formula & space group & case & observed & theory & remark & result \\
\hline
PtGe$_{2}$/Cd$_{2}$SeTe(110) stack & - & - & - & r²SCAN with HSE06 band edges & this method failed a lab check: a barrier's change between two contacts on one III–V crystal; this method failed a lab check: a barrier's change between two nitrides or other such compounds on Si or Ge & E$_{c}$ − E$_{F}$ at the interface 0.01 eV; E$_{F}$ − E$_{v}$ at the interface 1.08 eV \\
EuBaCl$_{2}$F$_{2}$ & P4mm, No. 99 & - & - & r²SCAN & - & splitting between the top valence band and the next same-spin band 0.00 eV \\
Heusler Co$_{2}$MnGe & - & -3% biaxial strain in the (001) plane & unstrained Co2MnGe (Fm-3m): saturation moment per atom = 1.27 μB (low temperature compared to Tc, SQUID magnetometry) & HSE & - & net spin moment 1.33 μB per atom \\
IrFe$_{3}$ & P2/m, No. 10 & - & - & r²SCAN & - & L* (CIELAB colour) 80; CIELAB red-green coordinate a* 1; b* (CIELAB color) 5; CIELAB chroma C* 6 \\
InTlH$_{2}$S$_{2}$ & P$\bar{1}$, No. 2 & - & - & HSE06+D3(BJ) & - & volume 21.9 A^3/atom \\
AuCoLaGe$_{2}$ & I$\bar{4}$m2, No. 119 & - & - & r²SCAN & - & volume 19.3 A^3/atom \\
MnCuTl$_{2}$Br$_{5}$ & Cmc2$_{1}$, No. 36 & - & - & r²SCAN+U+rVV10 & - & net spin moment 0.00 μB per atom \\
CdKRbO$_{2}$ & I4mm, No. 107 & - & - & r²SCAN & - & m$_{e}$* 0.77 m_e \\
SnTiSe$_{2}$ & R$\bar{3}$m, No. 166 & - & - & r²SCAN & - & G-modulus 20.3 GPa; elastic modulus (E) 53.3 GPa; Poisson's ratio 0.31; volumetric mass density 5.57 g/cm³; inverse volume compressibility 46.1 GPa; universal anisotropy factor A$_{U}$ 4.0 \\
glassy Ge$_{8}$Si$_{28}$Te$_{64}$ (at.%) & - & - & - & r²SCAN with HSE06's shift & a learned potential made the glass & refractive index at 1550 nm 3.282 \\
antiperovskite PbLa$_{3}$C & - & - & - & r²SCAN & metallic, and in good metals electrons carry most of the heat & electronic thermal conductivity from the Wiedemann–Franz law at 300 K 7.6 W m-1 K-1; B/G ratio 1.50; speed of sound (longitudinal) 4.05 km s⁻¹; transverse sound velocity 2.41 km s⁻¹; Debye sound velocity v$_{D}$ 2.67 km s⁻¹; θ$_{Debye}$ 259 K; minimum phonon thermal conductivity 0.53 W m-1 K-1 \\
A15 trichromium silicide & - & - & C44 = 129 GPa & r²SCAN & - & C$_{33}$ 384 GPa; C$_{44}$ 149 GPa; C$_{66}$ 149 GPa \\
TaTlRb$_{2}$Se$_{4}$ & I$\bar{4}$2m, No. 121 & - & - & r²SCAN & - & calculated VBM–CBM gap 2.55 eV \\
SnCaTeO$_{6}$ & P312, No. 149 & +1% uniaxial strain along [1-100] & - & SG4 & - & hole effective mass (harmonic mean over directions) 3.542 m_e; strain-induced change in total energy 0.650 meV/atom; σ$_{uniaxial}$ (tensile > 0) 1.672 GPa \\
In$_{2}$PtRh & P4/mmm, No. 123 & - & - & r²SCAN & elastically unstable & volumetric mass density 12.8 g/cm³ \\
TiCr$_{3}$Li$_{3}$O$_{8}$ & R$\bar{3}$m, No. 166 & - & - & r²SCAN+U & - & electron DOS effective mass 6.2 m_e; N$_{c}$ at 300 K 3.9e+20 per cm³; energy offset of the next same-spin conduction band 0.00 eV; m$_{h}$* 3.5 m_e; m$_{dh}$* 4.5 m_e; valence band effective density of states N$_{v}$ at 300 K 2.4e+20 per cm³ \\